Calculated properties

Q: What does r²SCAN give for Zr3Pt2Ga4 (C2/m)?
A: The formation energy per atom is -0.9 eV atom⁻¹.

Task: estimate the PBEsol result for Cd4MgSe5 (I-4m2).
Answer: formation energy per atom -0.7 eV atom⁻¹

Task: estimate the r²SCAN result for La₆In₅Ga (Cmmm, No. 65).
Answer: formation energy per atom -0.6 eV atom⁻¹

Q: What does MACE-MPA-0 (machine-learned potential) give for Hf₂ZrCo₄Si₄ (Immm, No. 71)?
A: The formation energy per atom is -0.8 eV atom⁻¹.

Q: What does r²SCAN give for YMnGe₂ (Cmmm, No. 65)?
A: The formation energy per atom is -0.6 eV atom⁻¹.

Q: What does TPSS give for LiCrTe₂ (P3̄m1, No. 164)?
A: The formation energy per atom is -0.6 eV atom⁻¹.

Task: estimate the PET-OMat-S (machine-learned potential) result for TiPtAg₂ (P2₁/m, No. 11).
Answer: formation energy per atom -0.3 eV atom⁻¹

Q: What does r²SCAN give for L21 HoCu₂In?
A: The formation energy per atom is -0.4 eV atom⁻¹.

Q: What does HSE06 give for Mg₃MoN₄ (Pmn2₁, No. 31)?
A: The formation energy per atom is -0.8 eV atom⁻¹.

Task: estimate the r²SCAN result for Ag₃PbCl₂F₆ (C2/m, No. 12).
Answer: formation energy per atom -1.4 eV atom⁻¹

Q: What does r²SCAN give for HfCuPS (P3m1, No. 156)?
A: The formation energy per atom is -1.1 eV atom⁻¹.

Task: estimate the optB86b-vdW result for BaSe₂O₆ (R3, No. 146) (remark: doubtful: it includes the strain energy of another functional's geometry).
Answer: formation energy per atom -1.2 eV atom⁻¹

Task: estimate the r²SCAN result for U4C2N (R-3m).
Answer: formation energy per atom -0.6 eV atom⁻¹

Task: estimate the WC result for NaLiTa2O6 (R3) (1 + 1 superlattice) (remark: doubtful: it includes the strain energy of another functional's geometry).
Answer: formation energy per atom -2.8 eV atom⁻¹

Q: What does r2SCAN+rVV10 give for BaCu₂GeSe₄ (I222, No. 23)?
A: The formation energy per atom is -0.8 eV atom⁻¹.

Q: What does HSE06 give for Co₃Al₂Ge (Cmmm, No. 65)?
A: The formation energy per atom is -0.4 eV atom⁻¹.

Task: estimate the r²SCAN result for CaPuTiO6 (P-31c).
Answer: formation energy per atom -3.0 eV atom⁻¹

Task: estimate the r2SCAN+rVV10 result for VAsTe₄ (C2/m, No. 12).
Answer: formation energy per atom -0.2 eV atom⁻¹

Task: estimate the r2SCAN+U result for Ba₂NiRuO₆ (R3̄m, No. 166).
Answer: formation energy per atom -2.1 eV atom⁻¹

Task: estimate the r²SCAN result for Ba₄Sr₂Ca₃ (P1̄, No. 2).
Answer: formation energy per atom 0.0 eV atom⁻¹

Q: What does r2SCAN+rVV10 give for Ba₂AuSi (R3m, No. 160)?
A: The formation energy per atom is -0.6 eV atom⁻¹.

Q: What does r2SCAN+rVV10 give for BaSrZnS3 (Pnma)?
A: The formation energy per atom is -2.0 eV atom⁻¹.

Q: What does HSE06 give for AgAl₃As₂Se₂ (C2, No. 5)?
A: The formation energy per atom is -0.6 eV atom⁻¹.

Q: What does rev-vdW-DF2 give for TaAl5 (P4/nmm)?
A: The formation energy per atom is -0.2 eV atom⁻¹.

Task: estimate the mBEEF result for TiHfCN (I4̄m2, No. 119).
Answer: formation energy per atom -1.4 eV atom⁻¹

Q: What does r2SCAN+rVV10 give for CsK₂Na₃I₆ (C2/m, No. 12)?
A: The formation energy per atom is -1.6 eV atom⁻¹.

When RbUO3 (Pm-3m) is measured, the formation enthalpy is -1521 kJ/mol (298.15 K, solution calorimetry).
Task: estimate the r2SCAN+U result for RbUO₃ (Pm3̄m, No. 221).
Answer: formation energy per atom -3.2 eV atom⁻¹

Q: What does r²SCAN give for BaCr₂P₂ (I4/mmm, No. 139)?
A: The formation energy per atom is -0.8 eV atom⁻¹.

Task: estimate the TPSS result for Lu₂TaNbO₈ (P1̄, No. 2) (2 + 2 superlattice) (remark: doubtful: it includes the strain energy of another functional's geometry).
Answer: formation energy per atom -3.2 eV atom⁻¹

Task: estimate the PBEsol result for MgCu₂In₂S₅ (Cm, No. 8).
Answer: formation energy per atom -0.7 eV atom⁻¹

Q: What does HSE06 give for ZrNbSi₂Sb₂ (P4mm, No. 99) (remark: doubtful: it includes the strain energy of another functional's geometry)?
A: The formation energy per atom is -0.6 eV atom⁻¹.

Task: estimate the r2SCAN+rVV10 result for Tl₂Pu₂Br₇ (Cmmm, No. 65).
Answer: formation energy per atom -1.6 eV atom⁻¹